r2SCAN+rVV10 run on SrAc₂Te₇ [No. 65] finished: energy of formation = -1.36 eV per atom
r2SCAN+D3 run on MgZr₃I₆ [No. 148] finished: energy of formation = -0.79 eV per atom
LDA run on ordered SrTi₀.₅Hf₀.₅O₃ [No. 99] finished: energy of formation = -3.68 eV per atom
r2SCAN run on Ti₂MoPdCd [No. 107] finished: energy of formation = -0.34 eV per atom
r2SCAN run on Mn₃Fe₅Co₈ [No. 166] finished: energy of formation = -0.22 eV per atom
r2SCAN run on NiAs-type molybdenum mononitride [No. 194] finished: energy of formation = -0.22 eV per atom [experimental value: MoN (phase not stated): formation enthalpy -70 kJ/mol]
MACE-MPA-0 (machine-learned potential) run on RuRhAgAl [No. 216] finished: energy of formation = -0.06 eV per atom
r2SCAN+U run on CoO [P63mc] finished: energy of formation = -1.23 eV per atom [experimental value: CoO (Fm-3m): formation enthalpy -237.7 kJ/mol (298 K, Kubaschewski thermochemical tables)]
r2SCAN+rVV10 run on BiPoI [P-3m1] finished: energy of formation = -0.35 eV per atom
PBE run on NiTa2Te2 [P2/m] finished: energy of formation = -0.26 eV per atom
r2SCAN+rVV10 run on CaPb₃Br₈ [No. 221] finished: energy of formation = -1.31 eV per atom
r2SCAN run on CaHgC₄ [No. 191] finished: energy of formation = -0.18 eV per atom